Computed values

crystal & symmetry & case & functional & remark & result & experiment \\
\hline
Zr2MoRu & Fm-3m & - & DFT (PBEsol) & - & resistivity at 300 K of a square wire 8 nm wide 19.9 μΩ cm & - \\
LiIr$_{3}$ & Imm2, orthorhombic & - & DFT (r2SCAN) & - & volume 13.6 Å³ per atom & volume 13.57 Å³/atom (diffraction) \\
Bi$_{2}$Sb$_{2}$SeTe$_{5}$ & Pm, monoclinic & sheet, 2 layers thick & PET-OMat-S+D3(BJ) (machine-learned potential) & - & cleavage energy 0.41 J/m² & - \\
Th2N2S & P-3m1 & - & DFT (r2SCAN) & - & density 8.96 g/cm³; energy above competing phases -294 meV/atom; cohesive energy 7.16 eV/atom & density 9.04 g/cm³ (Ce2O2S type, X-ray density, X-ray diffraction) \\
AlZrCSi & P4/mmm, tetragonal & - & MACE-MPA-0 (machine-learned potential) & without LO-TO splitting & highest zone-center phonon frequency 439 cm⁻¹ & - \\
Ba4(Se2)(SeH)2F4 & I4/mmm & - & r²SCAN+rVV10 & - & density 4.92 g/cm³; energy above competing phases 27 meV/atom; cohesive energy 4.50 eV/atom & - \\
LiBeSb & P4/nmm, tetragonal & - & DFT-LDA & - & theoretical smallest direct gap 0.874 eV & - \\
Fe$_{3}$GeTe$_{2}$ & P6$_{3}$/mmc, hexagonal & - & r²SCAN+rVV10 & - & largest atomic moment 2.77 μB; magnetisation 0.69 T; size of the spin polarisation at Fermi level 36 %; lead of parallel spins over the best other order 6 meV per magnetic atom & ordered moment 1.625 μB (for Fe, saturation moment per Fe at 0 K), saturation moment per atom 0.7391 μB (2 K, vibrating-sample magnetometry) \\
Ti$_{7}$Fe$_{9}$Si$_{2}$ & R$\bar{3}$m, rhombohedral & transition: Curie & PBE force theorem & - & Curie-Weiss temperature by the force theorem 1035 K; magnon bandwidth by the force theorem 595 meV; spin-wave stiffness by the force theorem 663 meV Å² & - \\
TiOsIrGa & F$\bar{4}$3m, cubic & - & DFT (r2SCAN) & - & net magnetic moment 0.00 μB per atom & - \\
2H-WS$_{2}$ & - & - & rev-vdW-DF2 & - & net magnetic moment 0.00 μB per atom & - \\
Sr$_{3}$MoN$_{4}$ & R3c, rhombohedral & - & DFT (r2SCAN) & - & theoretical band gap 2.55 eV & - \\
FeCoB & P4/mbm & - & DFT (r2SCAN) & - & largest atomic moment 2.47 μB; magnetisation 1.64 T; size of the spin polarisation at Fermi level 70 % & - \\
HfTaNb$_{2}$N$_{4}$ & P$\bar{6}$m2, hexagonal & - & DFT (PBEsol) & - & bulk modulus 329 GPa & - \\
tetradymite-type Sb$_{2}$SeTe$_{2}$ & R$\bar{3}$m, rhombohedral & sheet, 3 layers thick & PET-OMat-S+D3(BJ) (machine-learned potential) & - & cleavage energy 0.40 J/m² & - \\
rutile-type MgH$_{2}$ & - & uniaxially strained by -1% along [110] & PBE0 & - & theoretical band gap 5.48 eV & - \\